First-principles data

Calculations on InGa3Al2N6 [P-4m2] with PET-OMAD-S (machine-learned potential) yield a C44 of 119.6 GPa, a Poisson's ratio from the Hill-averaged bulk and shear moduli of 0.284, an empirically predicted hardness H_V of 13.35 GPa, a longitudinal wave speed c_L in a polycrystal of 7.326 km/s, an isotropic aggregate V_S of 4.022 km/s and a Debye temperature (elastic) of 588.1 K. Calculations on Rb3NaPd2As2 [Pm] with HSE06 hybrid DFT yield a magnitude of the largest As magnetic moment within atomic spheres of 0.14 μB and a magnitude of the largest Pd magnetic moment within atomic spheres of 0.13 μB. With DFT (PBEsol), we obtain for Cd3S2Te [P6_3mc] a shear modulus (VRH average) of 14.31 GPa, a Young's modulus E in the Hill approximation of 39.32 GPa, a C11 of 71.86 GPa, a C12 of 44.52 GPa, a C13 of 38.05 GPa and a C33 of 83.95 GPa. Calculations on K2MnU3O11 [R-3c] (300 K) with r2SCAN+U yield a κ_L along a in a single 100 nm grain of 1.9 W/(m·K), a lattice thermal conductivity along the b axis within a single 100 nm grain of 1.9 W/(m·K) and a c-axis lattice thermal conductivity of a single 100 nm grain of 1.6 W/(m·K). With r2SCAN meta-GGA, we obtain for antiferroelectric NaCN an EFG tensor eigenvalue V_zz for Na of 0.58 ×10²¹ V/m², a Na quadrupolar asymmetry parameter η_Q of 0.75, an unsigned quadrupole coupling constant (QCC) of Na of 1.45 MHz, a Na NQR frequency ν_NQR (highest line) of 0.789 MHz, an EFG tensor eigenvalue V_zz for C of -8.09 ×10²¹ V/m² and a C quadrupolar asymmetry parameter η_Q of 0.02. Calculations on PdBe4Al [F-43m] with r2SCAN meta-GGA yield a number of electrons outside the atoms per formula unit of 4.13. With r2SCAN meta-GGA, we obtain for TiVMnN [I4mm] a DOS at the Fermi level of 0.45 per eV per atom. Calculations on YPd5As [P4/mmm] with r2SCAN meta-GGA yield an As 4p electron count per atom (filled states) of 3.5 and a DOS-weighted average of E − E_F over occupied As 4p states of -4.99 eV. With r2SCAN+U+rVV10, we obtain for Na3MnIn3Cl8 [R-3m] an electron effective mass m* of 0.63 mₑ. With r2SCAN meta-GGA, we obtain for NiSi3P3 (001) [P2_1] (Si termination above SiP) a WF of 4.95 eV. With rev-vdW-DF2, we obtain for rock-salt EuS [Fm-3m] an isotropic modulus of rigidity of 42.2 GPa, a polycrystalline elastic modulus E of 102 GPa, a Poisson's ratio (polycrystalline average) of 0.206, a C11 of 155 GPa, a C12 of 9.0 GPa and a C13 of 9.0 GPa. Experimentally, EuS (Fm-3m) has a C11 of 130 GPa (ultrasonic velocity) and a C12 of 11 GPa (ultrasonic velocity). With r2SCAN meta-GGA, we obtain for MgAg2Ge [P4/mmm] an Ag 4d electron count per atom (filled states) of 9.8, a DOS-weighted average of E − E_F over occupied Ag 4d states of -5.26 eV, a Ge 4s electron count per atom (filled states) of 1.8, a DOS-weighted average of E − E_F over occupied Ge 4s states of -8.34 eV, a Ge 4p electron count per atom (filled states) of 3.6 and a DOS-weighted average of E − E_F over occupied Ge 4p states of -3.04 eV. Calculations on MnVSe3F [C2/m] with r2SCAN+rVV10 yield an average volume per atom of 19.0 Å3/atom. Calculations on Cs2AgBiCl6 [I4/m] with DFT (PBEsol) yield a shear modulus (VRH average) of 7.26 GPa, a Young's modulus E in the Hill approximation of 20.08 GPa, a C11 of 37.89 GPa, a C12 of 21.78 GPa and a C13 of 23.83 GPa. Calculations on SrGaAlTe4 [P4/nbm] (600 K) with r2SCAN+rVV10 yield a lattice thermal conductivity along the a axis of 0.76 W/(m·K), a b-direction phonon thermal conductivity k_ph of 0.76 W/(m·K) and a lattice thermal conductivity along the c axis of 1.3 W/(m·K). With r2SCAN+rVV10, we obtain for amorphous Zr59Y21Ti20 oxide (remark: a learned potential made the glass; this method failed its lab check; its conductivities tend to be low) a κ_AF at 100 K of 0.497 W/(m·K), a κ_AF at 150 K of 0.712 W/(m·K), a κ_AF at 200 K of 0.865 W/(m·K), a κ_AF at 250 K of 0.971 W/(m·K), a κ_AF at 400 K of 1.14 W/(m·K) and a κ_AF at 500 K of 1.19 W/(m·K).